ZnGa2SiP4 [I-42m, #121]; B3LYP+SOC (remark: without LO-TO splitting); highest phonon wavenumber at q = 0 (without LO–TO splitting): 459 1/cm
galena (PbS) [Fm-3m], +3% shear strain between [110] and [001]; rev-vdW-DF2 (remark: without LO-TO splitting); highest phonon wavenumber at q = 0 (without LO–TO splitting): 64 1/cm; vs experiment: unstrained PbS (Fm-3m): highest zone-centre phonon = 65.04 cm⁻¹ (300 K, zone-centre TO phonon)
SrGeF6 [R-3m]; PBEsol+U (remark: without LO-TO splitting); highest phonon wavenumber at q = 0 (without LO–TO splitting): 614 1/cm
Si2CGe [R3m, #160]; r2SCAN (remark: without LO-TO splitting); highest phonon wavenumber at q = 0 (without LO–TO splitting): 766 1/cm
strontium bismuth chromium oxide (Sr2BiCrO6) [C2/m, #12]; r2SCAN+U (remark: without LO-TO splitting); highest phonon wavenumber at q = 0 (without LO–TO splitting): 671 1/cm
scandium indium sulfide (ScInS3) [P21/m, #11], under uniaxial strain of +1.5% in the [010] direction, other dimensions fixed; PET-OMat-S+D3(BJ) (machine-learned potential) (remark: without LO-TO splitting); highest phonon wavenumber at q = 0 (without LO–TO splitting): 360 1/cm
Cd4SSe2Te [P-4m2, #115]; r2SCAN (remark: without LO-TO splitting); highest phonon wavenumber at q = 0 (without LO–TO splitting): 248 1/cm
Nb2TiMo [C2/m]; HSE06 (remark: without LO-TO splitting); highest phonon wavenumber at q = 0 (without LO–TO splitting): 234 1/cm
nickel(II) niobate [P42/mnm, #136]; r2SCAN+U (remark: without LO-TO splitting); highest phonon wavenumber at q = 0 (without LO–TO splitting): 857 1/cm; vs experiment: NiNb2O6 (columbite, orthorhombic, Pbcn): highest zone-centre phonon = 882 cm⁻¹ (powder, 300 K, micro-Raman)
cesium thallium vanadium selenide (Cs2TlVSe4) [I-42m, #121], uniaxial [110] strain of -0.75%; MACE-MPA-0+D3(BJ) (machine-learned potential) (remark: without LO-TO splitting); highest phonon wavenumber at q = 0 (without LO–TO splitting): 362 1/cm
D022 tantalum trialuminide, -1.5% biaxial strain in (100), no Poisson relaxation; PET-OMat-S (machine-learned potential) (remark: without LO-TO splitting); highest phonon wavenumber at q = 0 (without LO–TO splitting): 364 1/cm
Cd3ZnS2Te2 [P3m1]; Stillinger-Weber (force field) (remark: without LO-TO splitting); highest phonon wavenumber at q = 0 (without LO–TO splitting): 409 1/cm
LuPd2Ag intermetallic [P4/mmm, #123], constrained to the ScPd2Ag lattice; HISS (remark: without LO-TO splitting); highest phonon wavenumber at q = 0 (without LO–TO splitting): 201 1/cm
CaRe2O8 [P-3m1], on the lattice of CaMn2O8; PET-OMat-S+D3(BJ) (machine-learned potential) (remark: without LO-TO splitting); highest phonon wavenumber at q = 0 (without LO–TO splitting): 1032 1/cm
scandium chromium nitride (ScCrN2) [R-3m, #166]; r2SCAN (remark: without LO-TO splitting); highest phonon wavenumber at q = 0 (without LO–TO splitting): 664 1/cm
AgCu2SbSe4 [I-42m, #121]; PBEsol (remark: without LO-TO splitting); highest phonon wavenumber at q = 0 (without LO–TO splitting): 208 1/cm
EuRhGa intermetallic [P4/nmm, #129]; MACE-MPA-0 (machine-learned potential) (remark: without LO-TO splitting); highest phonon wavenumber at q = 0 (without LO–TO splitting): 202 1/cm
silver copper tantalum telluride (Ag2CuTaTe4) [P-42m, #111]; rev-vdW-DF2 (remark: without LO-TO splitting); highest phonon wavenumber at q = 0 (without LO–TO splitting): 214 1/cm
Sr3PbO4 [Pm-3m]; PBEsol (remark: without LO-TO splitting); highest phonon wavenumber at q = 0 (without LO–TO splitting): 276 1/cm
MnSe2O5 [Pbcn, #60]; r2SCAN+U (remark: without LO-TO splitting); highest phonon wavenumber at q = 0 (without LO–TO splitting): 894 1/cm
strontium lead selenide (SrPb2Se3) [P-3m1, #164]; r2SCAN (remark: without LO-TO splitting); highest phonon wavenumber at q = 0 (without LO–TO splitting): 166 1/cm
SnV2O6 [C2/m]; r2SCAN+U (remark: without LO-TO splitting); highest phonon wavenumber at q = 0 (without LO–TO splitting): 735 1/cm
M'-yttrium orthotantalate [P2/c, #13]; r2SCAN (remark: without LO-TO splitting); highest phonon wavenumber at q = 0 (without LO–TO splitting): 815 1/cm; vs experiment: highest zone-centre phonon = 818 cm⁻¹ (M' (modified monoclinic), powder, Raman-active modes only, Raman spectroscopy)
La2O2(O2) [C2/m, #12]; r2SCAN (remark: without LO-TO splitting); highest phonon wavenumber at q = 0 (without LO–TO splitting): 869 1/cm